First-principles data

With r²SCAN, we obtain for Fe5Ti (F-43m, no. 216) (at a pressure of 5 GPa) (remark: doubtful) a computed bandgap of 0.00 eV.

With HSE, we obtain for ZrHfGe2As2 (P4mm, no. 99) a computed bandgap of 0.00 eV.

Calculations on AuCr2Te4 (Fd-3m) with r2SCAN+rVV10 yield a computed bandgap of 0.00 eV.

Calculations on PuRhRbS3 (P2_1/m, no. 11) with HSE yield a computed bandgap of 0.00 eV.

Calculations on Nb3CrSe6 (P6_322, no. 182) with HSE yield a computed bandgap of 0.00 eV.

Calculations on double perovskite Ba2ScNbO6 (Fm-3m) with r²SCAN yield a computed bandgap of 3.20 eV.

Calculations on Y2TmRb3Se6 (C2/m, no. 12) with r2SCAN+rVV10 (remark: 4f levels left out) yield a computed bandgap of 2.28 eV.

Calculations on PuNaTe2 (R-3m, no. 166) with HSE yield a computed bandgap of 1.15 eV.

With HSE, we obtain for TlRbS2 (I4/mcm, no. 140) a computed bandgap of 2.38 eV.

Calculations on Ni3FeS4 (P-43m, no. 215) ((001) plane strained biaxially by +3%, remaining dimensions unchanged) with PBEsol+DMFT yield a computed bandgap of 0.00 eV.

Calculations on CrFBr2 (Immm, no. 71) (fixed CrFCl2 cell) with evGW@r2SCAN yield a computed bandgap of 3.99 eV.

With HSE, we obtain for Sn8Hg (Pmm2, no. 25) a computed bandgap of 0.39 eV.

With LDA, we obtain for the (100) surface of Ta7Nb (I4/mmm) (7.0 Å film) a computed bandgap of 0.00 eV.

With HSE, we obtain for CaLu2O4 (Fd-3m) a computed bandgap of 5.44 eV.

With GW (G0W0 from r2SCAN), we obtain for Ag2SiO3 (P2_12_12_1, no. 19) a computed bandgap of 2.34 eV.

Calculations on Pt2PbO4 (P-1, no. 2) with HSE yield a computed bandgap of 0.00 eV.

With HSE, we obtain for Rb2GeS3 (C2/m) a computed bandgap of 3.39 eV.

Calculations on Ca2Ta2O7 (Cmc21) with HSE yield a computed bandgap of 4.59 eV.

With r2SCAN+rVV10, we obtain for MgGe4Se5 (R-3m, no. 166) a computed bandgap of 0.36 eV.

With r2SCANh, we obtain for TiP2Se6 (Fdd2, no. 43) a computed bandgap of 1.95 eV.

Calculations on WSn3Pb4O13 (R3m, no. 160) with HSE yield a computed bandgap of 2.30 eV.

With HSE, we obtain for Ba2In2O5 (Ima2) (+2% uniaxial strain along [010]) a computed bandgap of 2.20 eV. Experiment gives Ba2In2O5 (Ima2) an optical gap of 2.94 eV (at an unstated temperature, by diffuse reflectance spectroscopy, on a polycrystal).

With HSE, we obtain for a (100)-oriented surface of PdV5 (C2/m, no. 12) (13.3 Å thick layer) a computed bandgap of 0.00 eV.

Calculations on Mg4Te3Se (P-4m2) with HSE yield a computed bandgap of 3.06 eV.

With r²SCAN, we obtain for AcSr2NaF8 (Pmmm, no. 47) a computed bandgap of 6.50 eV.

Calculations on Sr3In2Ge4 (C2/m) with HSE yield a computed bandgap of 0.00 eV.

With r²SCAN, we obtain for Rh4MnTi5 (P4/mmm, no. 123) a computed bandgap of 0.00 eV.

Calculations on CuAu-type In0.5Ga0.5As with r²SCAN yield a computed bandgap of 0.29 eV. Experiment gives In0.5Ga0.5As (alloy) a band gap of 0.8 eV (polycrystal, 100 K, direct, n = 5e16 to 2.5e18 cm-3, photoconductivity).

With HSE, we obtain for Ba2As2O5 (P2_1/c, no. 14) a computed bandgap of 4.12 eV.

Calculations on alpha-MoNa2O4 with HSEsol yield a computed bandgap of 6.19 eV. As measured, it has an optical gap of 4.57 eV (absorption edge from [F(R)hv]^2 plot, UV-Vis diffuse reflectance).

With HSE, we obtain for ordered Ge0.125Si0.875O2 (Immm, no. 71) a computed bandgap of 6.73 eV.

With r2SCAN+rVV10, we obtain for Ru4CrSc3Hg6Ba2O24 (R-3, no. 148) a computed bandgap of 0.45 eV.